Simulation summary

Formula	Symmetry	System	Functional	Remark	Result	measured
gold contact on InP, Au(001)/InP(001), with carbon on the phosphorus site at the interface	-	1.43×10¹⁴ cm⁻²	HSE06	the reference site may not be converged; a lone dopant may differ; an idealized interface; the same calculation in r2SCAN failed its lab check on Si and Ge	segregation energy E_seg from the InP interior -0.75 eV	-
Be2PN3	Cmc21	-	r2SCAN+rVV10	-	ρ_calc 3.24 g/cm3; energy relative to competing phases -170 meV/atom; cohesive energy of the solid 5.51 eV per atom	-
Ca2GeO4	Pnma	Ca 2p core level, reference: calcium, in space group 225	r²SCAN	-	binding energy with respect to the top of the valence band 343.77 eV; core-electron binding energy shift (ΔCEBE) -2.43 eV; initial-state component of the XPS chemical shift -5.37 eV; final-state contribution to the core-level shift 2.94 eV	-
AgMgF₃	Pnma, no. 62	-	r²SCAN	-	E_above_hull 0.0 meV/atom; cohesive energy of the solid 4.22 eV per atom; ρ_calc 5.28 g/cm3	-
Sb₂S₃(100) grown on Bi₂GeTe₄(0001)	-	-	r2SCAN+rVV10 with HSE06 band edges	-	valence band offset Ev(Sb₂S₃) − Ev(Bi₂GeTe₄) -0.534 eV	-
B1 calcium selenide	-	(100) surface plane	HSE06, as a correction to r2SCAN+rVV10	-	surface IP_HSE06 5.20 eV; EA (HSE06, most stable surface) 2.34 eV	CaSe (Fm-3m): surface electron affinity = 2.32 eV (temperature dependence of conductivity and thermionic emission)
Mo15Se19	R-3c	-	r²SCAN	metallic, and in good metals electrons carry most of the heat	B/G 2.00; longitudinal acoustic velocity 3.08 km/s; shear wave velocity 1.69 km/s; vm 1.88 km/s; Debye temperature θD 196 K; minimum lattice thermal conductivity 0.44 W/(m K)	-
KMgBi	P4/nmm, no. 129	-	r2SCAN+rVV10	-	cell volume per atom 33.0 Å³/atom	-
Sr₃In₈Al₃	Immm, no. 71	-	r²SCAN	-	electronic density of states at the Fermi level N(EF) 0.38 per eV per atom	-
Y₂HfO₅	Cmcm, no. 63	p-type transport	HSE06+SOC	-	thermoelectric power at 300 K and a carrier density of 1e+18 cm⁻³ 646 μV/K; thermoelectric power at 300 K and a carrier density of 1e+19 cm⁻³ 449 μV/K; thermoelectric power at 300 K and a carrier density of 1e+20 cm⁻³ 257 μV/K; thermoelectric power at 300 K and a carrier density of 1e+21 cm⁻³ 102 μV/K	-
Gd₂GeO₅	Pnma, no. 62	temperature: 600 K	r²SCAN	-	median mean free path of heat-carrying phonons 34 nm; κ-weighted median phonon speed 2.9 km/s; τ_median of heat-conducting phonons 10 ps	-
In2Te	C2/m	-	GGA-PBEsol	without LO-TO splitting	highest optical phonon frequency at Γ 112 cm-1	-